Simulation summary

Bi2Fe2Ga2O9 (#55) was studied in r²SCAN+U and HSE06 (remark: has imaginary modes), where its ion-clamped dielectric constant equals 4.49, its refractive index equals 2.12, its birefringence δ equals 0.033, its optical reflectivity at photon energies below Eg equals 0.129, its electronic polarisability equals 25.9 Å³ per formula unit and its wavenumber of the highest-lying longitudinal polar phonon equals 880 cm^-1.
CaFe2O4-type SrSc2O4 was studied in DFT (r2SCAN), where its ion-clamped dielectric constant equals 4.19, its ionic part of the relative permittivity equals 14.3, its refractive index equals 2.05, its birefringence δ equals 0.067, its optical reflectivity at photon energies below Eg equals 0.118 and its electronic polarisability equals 10.7 Å³ per formula unit.
Within hybrid DFT (HSE06), CaLaCrMoO6 (#7) is found to have an ion-clamped dielectric constant of 5.38, a refractive index of 2.32, a birefringence δ of 0.081, an optical reflectivity at photon energies below Eg of 0.158 and an electronic polarisability of 17.0 Å³ per formula unit.
Within DFT-PBEsol, rutile TiO2 (#136) is found to have an ion-clamped dielectric constant of 7.88. As measured, it has an electronic permittivity of 7.37 (rutile, weighted mean over directions).
Within hybrid DFT (HSE06), SrScO(BO3) (#62) is found to have an ion-clamped dielectric constant of 3.14, a refractive index of 1.77, a birefringence δ of 0.034, an optical reflectivity at photon energies below Eg of 0.078 and an electronic polarisability of 8.72 Å³ per formula unit.
K11LiMn4O16 (#121) was studied in hybrid DFT (HSE06), where its ion-clamped dielectric constant equals 2.76, its refractive index equals 1.66, its birefringence δ equals 0.002, its optical reflectivity at photon energies below Eg equals 0.062 and its electronic polarisability equals 47.0 Å³ per formula unit.
HfO(SeO3) (#15) was studied in DFT (r2SCAN), where its ion-clamped dielectric constant equals 3.56.
Within hybrid DFT (HSE06), Li2NbO3 (#12) is found to have an ion-clamped dielectric constant of 4.66, a refractive index of 2.16, a birefringence δ of 0.639, an optical reflectivity at photon energies below Eg of 0.135 and an electronic polarisability of 7.51 Å³ per formula unit.
Within DFT (r2SCAN), BaCaSn2O6 (Pmn21) is found to have an ion-clamped dielectric constant of 4.18, an ionic part of the relative permittivity of 12.4, a refractive index of 2.04, a birefringence δ of 0.008, an optical reflectivity at photon energies below Eg of 0.118 and an electronic polarisability of 16.4 Å³ per formula unit.
Nb2PS10 (#18) was studied in hybrid DFT (HSE06), where its ion-clamped dielectric constant equals 4.98, its refractive index equals 2.23, its birefringence δ equals 0.492, its optical reflectivity at photon energies below Eg equals 0.145 and its electronic polarisability equals 44.0 Å³ per formula unit.
C4H6O6Zn (#14) was studied in r²SCAN and r²SCAN+rVV10, where its ion-clamped dielectric constant equals 2.84, its ionic part of the relative permittivity equals 3.47, its refractive index equals 1.69, its birefringence δ equals 0.176, its optical reflectivity at photon energies below Eg equals 0.065 and its electronic polarisability equals 13.4 Å³ per formula unit.
Within HSE06, on the structure from r²SCAN+U, NaCa2GdFe4Ti8O24 (#25) is found to have an ion-clamped dielectric constant of 5.54.
Cd2Ge7O16 (#117) was studied in hybrid DFT (HSE06), where its ion-clamped dielectric constant equals 3.35, its frequency of the softest optical mode at the Brillouin-zone center equals 36 cm^-1 and its highest Γ-point phonon frequency including LO–TO splitting equals 910 cm^-1.
Ge3P4 (#215) was studied in DFT (r2SCAN), where its ion-clamped dielectric constant equals 14.1, its ionic part of the relative permittivity equals 1.58, its refractive index equals 3.75, its birefringence δ equals 0.000, its optical reflectivity at photon energies below Eg equals 0.335 and its electronic polarisability equals 27.7 Å³ per formula unit.
Within r²SCAN and r²SCAN+rVV10, AgScP2Se6 (P-31c) is found to have an ion-clamped dielectric constant of 7.61, an ionic part of the relative permittivity of 4.24, a refractive index of 2.76, a birefringence δ of 0.600, an optical reflectivity at photon energies below Eg of 0.219 and an electronic polarisability of 39.9 Å³ per formula unit.
Within r²SCAN+U+rVV10 and HSE06, FeH10C8O12 (#2) (remark: has imaginary modes) is found to have an ion-clamped dielectric constant of 2.95, a refractive index of 1.72, a birefringence δ of 0.446, an optical reflectivity at photon energies below Eg of 0.070, an electronic polarisability of 26.3 Å³ per formula unit and a wavenumber of the highest-lying longitudinal polar phonon of 3496 cm^-1.
Within hybrid DFT (HSE06), Nd3FeGaSe7 (P63) is found to have an ion-clamped dielectric constant of 7.70, a refractive index of 2.77, a birefringence δ of 0.034, an optical reflectivity at photon energies below Eg of 0.221 and an electronic polarisability of 49.4 Å³ per formula unit.
BiI3 (#162) was studied in r²SCAN and r²SCAN+rVV10, where its ion-clamped dielectric constant equals 6.09, its ionic part of the relative permittivity equals 7.34, its refractive index equals 2.47, its birefringence δ equals 0.335, its optical reflectivity at photon energies below Eg equals 0.179 and its electronic polarisability equals 25.8 Å³ per formula unit. In experiments on BiI3 (R-3), the electronic permittivity is 6.4 (along c), the refractive index is 3.13 (single crystal, at 1000 nm) and the size of the birefringence is 0.22 (single crystal, at 1200 nm, 295 K, uniaxial negative).
Na3CoO3 (#2) was studied in hybrid DFT (HSE06), where its ion-clamped dielectric constant equals 3.00, its refractive index equals 1.73, its birefringence δ equals 0.199, its optical reflectivity at photon energies below Eg equals 0.072 and its electronic polarisability equals 9.08 Å³ per formula unit.
K3Cu2O4 (#63) was studied in r²SCAN and HSE06, where its ion-clamped dielectric constant equals 3.33, its refractive index equals 1.82, its birefringence δ equals 0.460, its optical reflectivity at photon energies below Eg equals 0.085, its electronic polarisability equals 15.4 Å³ per formula unit and its wavenumber of the highest-lying longitudinal polar phonon equals 656 cm^-1.
HfSnSi4O12 (C2/c) was studied in DFT (r2SCAN), where its ion-clamped dielectric constant equals 2.88, its frequency of the softest optical mode at the Brillouin-zone center equals 25 cm^-1 and its highest Γ-point phonon frequency including LO–TO splitting equals 1239 cm^-1.
Cu2B2Se3S (#5) was studied in DFT (r2SCAN), where its ion-clamped dielectric constant equals 8.61, its ionic part of the relative permittivity equals 1.14, its refractive index equals 2.93, its birefringence δ equals 0.077, its optical reflectivity at photon energies below Eg equals 0.242 and its electronic polarisability equals 22.1 Å³ per formula unit.
Within hybrid DFT (HSE06), Cu3TeS3Cl (R3m) is found to have an ion-clamped dielectric constant of 7.00, a refractive index of 2.65, a birefringence δ of 0.318, an optical reflectivity at photon energies below Eg of 0.204 and an electronic polarisability of 25.5 Å³ per formula unit.
beta-AgVO3 (Cm) was studied in DFT (r2SCAN), where its ion-clamped dielectric constant equals 6.15, its ionic part of the relative permittivity equals 10.3, its refractive index equals 2.48, its birefringence δ equals 0.187, its optical reflectivity at photon energies below Eg equals 0.181 and its electronic polarisability equals 9.40 Å³ per formula unit.
Within hybrid DFT (HSE06), GaTaO4 (#109) is found to have an ion-clamped dielectric constant of 4.40, a refractive index of 2.10, a birefringence δ of 0.066, an optical reflectivity at photon energies below Eg of 0.125 and an electronic polarisability of 8.25 Å³ per formula unit.
Within r²SCAN+U and HSE06, ZnNiF5 (#15) is found to have an ion-clamped dielectric constant of 2.86, an ionic part of the relative permittivity of 4.57, a refractive index of 1.69, a birefringence δ of 0.212, an optical reflectivity at photon energies below Eg of 0.066 and an electronic polarisability of 7.43 Å³ per formula unit.
Sr6Ni5O15 (#155) was studied in hybrid DFT (HSE06), where its ion-clamped dielectric constant equals 4.88, its refractive index equals 2.21, its birefringence δ equals 0.465, its optical reflectivity at photon energies below Eg equals 0.142 and its electronic polarisability equals 43.4 Å³ per formula unit.
MnGeF4 (#31) was studied in r²SCAN+U and HSE06 (remark: has imaginary modes), where its ion-clamped dielectric constant equals 2.50, its refractive index equals 1.58, its birefringence δ equals 0.010, its optical reflectivity at photon energies below Eg equals 0.051, its electronic polarisability equals 7.08 Å³ per formula unit and its wavenumber of the highest-lying longitudinal polar phonon equals 586 cm^-1.
Within hybrid DFT (HSE06), BiAuO3 (Pbcm) is found to have an ion-clamped dielectric constant of 6.22, a refractive index of 2.49, a birefringence δ of 0.406, an optical reflectivity at photon energies below Eg of 0.183 and an electronic polarisability of 11.2 Å³ per formula unit.
Ti3O3N2 (Cm) was studied in DFT (r2SCAN), where its ion-clamped dielectric constant equals 7.68, its ionic part of the relative permittivity equals 31.0, its refractive index equals 2.77, its birefringence δ equals 0.210, its optical reflectivity at photon energies below Eg equals 0.221 and its electronic polarisability equals 15.1 Å³ per formula unit.
HgAsP (#160) was studied in r²SCAN and r²SCAN+rVV10, where its ion-clamped dielectric constant equals 13.0, its ionic part of the relative permittivity equals 0.48, its refractive index equals 3.61, its birefringence δ equals 0.563, its optical reflectivity at photon energies below Eg equals 0.321 and its electronic polarisability equals 14.2 Å³ per formula unit.
CaU(PO4)2 (#62) was studied in hybrid DFT (HSE06), where its ion-clamped dielectric constant equals 3.18, its refractive index equals 1.78, its birefringence δ equals 0.106, its optical reflectivity at photon energies below Eg equals 0.079 and its electronic polarisability equals 15.0 Å³ per formula unit.